According to DD-PBE0, CsCaCl3 (P4/mbm) has a calculated VBM–CBM gap of 8.7 eV.
According to HSE, a random alloy of Nb1.25Fe0.75O5 (C2/c) has a calculated VBM–CBM gap of 1.6 eV.
According to TASK, the (010) surface of Ta3Mo (Immm) (6.9 Å film) has a calculated VBM–CBM gap of 0.0 eV.
According to r²SCAN, V2GeN (P63/mmc) has a calculated VBM–CBM gap of 0.0 eV. When it is measured, the band gap is 0 eV (metallic, no gap).
At the HSE level, orthorhombic PtGeTe (Pca21) shows a calculated VBM–CBM gap of 0.3 eV.
According to r²SCAN, Ca3Pd2AsP2 (Cmcm) has a calculated VBM–CBM gap of 0.0 eV.
According to HSE12s, a (10-10) film of BaCu2Al (about 7 Å thick (on the ordered crystal's own axes), with Ag for the outermost Cu) has a calculated VBM–CBM gap of 0.0 eV.
At the HSE level, monoclinic RbCuTiS3 (P21/m) shows a calculated VBM–CBM gap of 1.0 eV.
At the r2SCAN+D3(BJ) level, monoclinic C5H5Br5 (P21/c) shows a calculated VBM–CBM gap of 3.9 eV.
According to r²SCAN, rhombohedral Ti2YS (R3m) (constrained to the Ti2InS lattice) has a calculated VBM–CBM gap of 0.0 eV.
At the BEEF-vdW level, the (010) surface of Sc5HfN6 (C2/m) (4.7 Å film) shows a calculated VBM–CBM gap of 0.0 eV.
According to HSE, orthorhombic LuMgCrS4 (Imma) has a calculated VBM–CBM gap of 2.4 eV.
According to HISS, trigonal ZrHf2S2Se4 (P-3m1) has a calculated VBM–CBM gap of 1.3 eV.
At the optB88-vdW level, orthorhombic AlFeO3 (Amm2) (remark: not the ground state) shows a calculated VBM–CBM gap of 0.0 eV.
At the r²SCAN level, LiScSiO4 (Pnma) shows a calculated VBM–CBM gap of 5.3 eV.
According to HSE, monoclinic Sc2PtAu6 (C2/m) has a calculated VBM–CBM gap of 0.0 eV.
At the r2SCANh level, triclinic Cs4Cd6S9 (P1) shows a calculated VBM–CBM gap of 2.9 eV.
At the r²SCAN level, monoclinic Pb3BiRu4O13 (Cm) shows a calculated VBM–CBM gap of 0.0 eV.
According to G0W0 with spin-orbit coupling, orthorhombic Mg3ZnS4 (Pmn21) has a calculated VBM–CBM gap of 5.1 eV.
According to PBEsol+DMFT, Fe2Co3Ni (P4mm) has a calculated VBM–CBM gap of 0.0 eV.
According to HSE, monoclinic potassium hexafluoroyttrate has a calculated VBM–CBM gap of 8.7 eV.
At the HSE level, monoclinic Na5UO5 (C2/m) shows a calculated VBM–CBM gap of 2.9 eV.
According to GW (G₀W₀@r2SCAN), La8Ti7IrNb7WO48 (P1) (start: r²SCAN) has a calculated VBM–CBM gap of 2.4 eV.
According to r²SCAN, CsV2TeO8 (P-3) has a calculated VBM–CBM gap of 0.0 eV.